Computed values

Cu4ZnFeGe2S8 (Amm2), at 600 K by DFT-r2SCAN => κL along a 4.0 W/mK, phonon thermal conductivity along b 4.0 W/mK, lattice thermal conductivity along [001] 3.6 W/mK
K2PbO2 (P-1) by G0W0 with spin-orbit coupling => computed band gap Eg 3.51 eV
tetragonal thorium oxide sulfide (P4/nmm), on the r2SCAN structure by r2SCANh => computed minimum direct energy gap 2.14 eV [lab value: band gap 2.22 eV (single crystal, single-crystal optical absorption)]
orthorhombic MgHg₃S₂Se₂ (Fmm2) by DFT-HSE06 => mass per unit volume 6.554 g/cm^3, nearest-neighbor distance averaged over all atoms 2.536 Å, a-axis length 8.464 Å, cell parameter along the b axis 8.477 Å, cell length c 11.98 Å, average Hg-site bond length (4 nearest neighbors) 2.621 Å
orthorhombic dicadmium stannate, +3.6% shear strain between [001] and [010] by B1WC => computed direct gap Eg,dir 1.891 eV
Y4PNS2 (P2/m) by vdW-DF => formation energy per atom -2.07 eV atom⁻¹
monoclinic BaCuCrS₃ (P2₁/m) by DFT-r2SCAN => mean local plus induced spin moment per Cr atom 3 Bohr magnetons
4H-germanium by Tersoff (force field) => lowest q = 0 optical phonon frequency ν_opt (minus sign if imaginary) 75.35 cm^-1
orthorhombic SrAg₅Al₂ (Immm) by DFT-r2SCAN => atomic volume 20.6 A^3/atom
FeCoNi2 (P4/mmm) by HISS (remark: doubtful: it relaxed to a cell whose proportions differ from the given one's by over 8%) => atomic volume 11.5 A^3/atom
orthorhombic Sc₆Ag₅Al (Cmmm) by DFT-r2SCAN => reflectivity at 450 nm 42 %, reflectivity at 550 nm 40 %, reflectivity at 633 nm 46 %, reflectivity at 650 nm 47 %
cubic Zr₃WN₆ (I2₁3) by DFT-HSE06 => computed minimum direct energy gap 1.96 eV
tetragonal Ba₂AuIn₁₂ (P4/nbm) by DFT-r2SCAN => density of states at the Fermi level with spin-orbit coupling 0.33 per eV per atom
monoclinic Mg₂Pt₃O₈ (C2/m), at 300 K by DFT-r2SCAN => ω at 50% κph accumulation 63 cm^-1, ω at 90% κph accumulation 159 cm^-1
monoclinic Ba₃RhPd (P2₁/m) by DFT-r2SCAN => shear modulus μ 7.5 GPa, elastic modulus (E) 20.4 GPa, Poisson's coefficient ν 0.36, mass per unit volume 6.01 g/cm^3, hydrostatic bulk modulus 19.0 GPa, A^U 3.0
In₁₅.₃Sn₁₃.₄Al₈.₆O₆₂.₇ glass by r2SCAN+rVV10 (remark: a learned potential made the glass) => dens. 6.05 g/cm^3
monoclinic BaCoF₆ (C2/m) by r2SCAN+U => energy above hull (E_hull) 0.0 meV/atom, mass per unit volume 4.75 g/cm^3
tetragonal CaY₄Ag₅(0 0 1) slab (P4/mmm), terminated by a half layer of Ca, with Ag beneath by DFT-r2SCAN => surface energy 1.00 J m-2
orthorhombic monogermane (P2₁2₁2₁) by r2SCAN+rVV10 => electron effective mass along a 0.42 m0, b-axis electron effective mass 0.53 m0, me*[001] 0.65 m0
Ba3Bi2S7 (C2/m) by r2SCAN+rVV10 => average Bader volume per Ba atom 26.2 Å^3, average Bader volume per Bi atom 27.7 Å^3, average Bader volume per S atom 30.3 Å^3
SmTiO3 (Pnma), at 600 K by r2SCAN+U => κL 3.3 W/mK, isotope-pure lattice thermal conductivity (LTC) 3.3 W/mK, lattice contribution to the thermal conductivity with 100 nm grains 2.7 W/mK, thermal diffusivity due to phonons 1.0 mm²/s, volumetric heat capacity at constant volume 3.23 MJ/(m³ K), anharmonic phonon line width in % of frequency (heat-capacity-weighted average) 4.4
R-3m NaTlO₂(10-14)/P4mm BaTiO₃(110) heterojunction by r2SCAN+rVV10 with HSE06 band edges => Ev(NaTlO₂) - Ev(BaTiO₃) -0.160 eV, Ec(NaTlO₂) - Ec(BaTiO₃) -1.62 eV
LiH2C5O4 (P-1) by DFT-HSE06 => computed band gap Eg 4.24 eV
Al2SeS (P2/m) by revTPSS => harmonic average of the effective mass of holes over crystal directions 1.027 m0
orthorhombic YRh₂B₂ (Fddd) by DFT-r2SCAN => single-crystal elastic constant C11 218 GPa, single-crystal elastic constant C12 146 GPa, single-crystal elastic constant C13 190 GPa, single-crystal elastic constant C22 301 GPa, single-crystal elastic constant C23 119 GPa, single-crystal elastic constant C33 235 GPa
trigonal BaBiRuO₆ (P312) by r2SCAN and HSE06 => ε(0) 15.1
monoclinic Ag₂CdSiSe₂S₂ (C2) by DFT-r2SCAN => ε(0) 9.7
tetragonal SrAgAlSn₂ (I-4m2) by DFT-r2SCAN => absorptive part ε2 of the interband dielectric function averaged from 800 to 2500 nm 21
NaCl-type calcium monoselenide, La replacing Ca by r2SCAN+rVV10 with HSE06 band edges => (+/0) CTL above the VBM 2.92 eV, (+/0) CTL below the CBM 0.05 eV
tetragonal Mg₃NbRh₄ (I4/mmm) by DFT-r2SCAN => reflectivity at 450 nm 54 %, reflectivity at 550 nm 54 %, reflectivity at 633 nm 55 %, reflectivity at 650 nm 56 %
tetragonal Na₂ZnSiS₄ (I-4) by r2SCAN shifted to the HSE06 gap => photon energy hν at the 1 per micron onset of direct absorption 4.55 eV, computed optical absorption onset relative to Eg 0.13 eV, photon energy hν at the 10 per micron onset of direct absorption 5.09 eV, α_direct at λ = 589 nm 0.00 per μm, ideal solar cell efficiency η (thickness L = 0.5 μm, direct absorption) 0.0 %
orthorhombic MgCoPdO₃ (Imm2) by r2SCAN+U => atomic volume 10.2 A^3/atom